Simulation summary

Q: What does r²SCAN give for Ti2CrLiO6 (R3, rhombohedral)?
A: The shear modulus is 80 GPa and the Young's modulus is 206 GPa.

Q: What does r²SCAN give for A15 GaMo3?
A: The shear modulus is 127 GPa and the Young's modulus is 325 GPa.

Task: estimate the r²SCAN result for Fe3GdB2 (P6/mmm, hexagonal).
Answer: shear modulus 79.3 GPa and Young's modulus 205 GPa

Q: What does r²SCAN give for BaPa2TiN5 (Immm)?
A: The shear modulus is 99 GPa and the Young's modulus is 253 GPa.

Task: estimate the r2SCAN+rVV10 result for HgUO4 (Cmmm).
Answer: shear modulus 25 GPa and Young's modulus 69 GPa

Q: What does r²SCAN give for TaLu3N4 (Pm-3m, cubic)?
A: The shear modulus is 172 GPa and the Young's modulus is 410 GPa.

Q: What does r²SCAN give for LiSc2AlSn2 (Immm)?
A: The shear modulus is 41 GPa and the Young's modulus is 102 GPa.

Task: estimate the PBE result for BeB5P3 (P3m1, trigonal).
Answer: shear modulus 152 GPa and Young's modulus 348 GPa

Task: estimate the r²SCAN result for Ru3Hf3Ge2P (P-62m, hexagonal).
Answer: shear modulus 110 GPa and Young's modulus 281 GPa

Q: What does r²SCAN give for cubic barium zirconate (Pm-3m, cubic)?
A: The shear modulus is 101 GPa and the Young's modulus is 250 GPa.
Experiment gives it a shear modulus of 103 GPa (cubic perovskite) and a Young's modulus of 243 GPa.

Q: What does r²SCAN give for YbB2C2 (P4/mbm, tetragonal)?
A: The shear modulus is 116 GPa and the Young's modulus is 282 GPa.

Task: estimate the r²SCAN result for Ga4PtY (Cmcm, orthorhombic).
Answer: shear modulus 44.6 GPa and Young's modulus 117 GPa

Q: What does PBE give for Ni2B (I4/mcm)?
A: The shear modulus is 101.3 GPa and the Young's modulus is 268 GPa.

Q: What does r²SCAN give for Ru3HfB (P4/mbm, tetragonal)?
A: The shear modulus is 134 GPa and the Young's modulus is 345 GPa.

Q: What does r²SCAN give for MoTiN2 (P6_3/mmc, hexagonal) (no spin)?
A: The shear modulus is 198 GPa and the Young's modulus is 494 GPa.

Task: estimate the r²SCAN result for Cu3Au-type Pt3Hf.
Answer: shear modulus 119 GPa and Young's modulus 309 GPa

Task: estimate the PBE result for Co4Hf3Si4 (Immm, orthorhombic).
Answer: shear modulus 107 GPa and Young's modulus 270 GPa

Q: What does r²SCAN give for OsMnVGe (F-43m, cubic)?
A: The shear modulus is 119 GPa and the Young's modulus is 312 GPa.

Task: estimate the r²SCAN result for NaBrF2 (C2/m).
Answer: shear modulus 8.7 GPa and Young's modulus 24 GPa

Task: estimate the r²SCAN result for Ba3SiO5 (tribarium silicate) (I4/mcm, tetragonal).
Answer: shear modulus 40 GPa and Young's modulus 103 GPa

Q: What does r²SCAN give for ZnRh6Mo2W (Amm2, orthorhombic)?
A: The shear modulus is 104 GPa and the Young's modulus is 277 GPa.

Task: estimate the r²SCAN result for NiCrB (Pnma, orthorhombic) (no spin).
Answer: shear modulus 145 GPa and Young's modulus 375 GPa

Q: What does r2SCAN+U give for CrPt2O6 (P4_2/mnm, tetragonal)?
A: The shear modulus is 92 GPa and the Young's modulus is 247 GPa.

Q: What does r2SCAN+rVV10 give for WUBaO7 (Cmcm, orthorhombic)?
A: The shear modulus is 31 GPa and the Young's modulus is 82 GPa.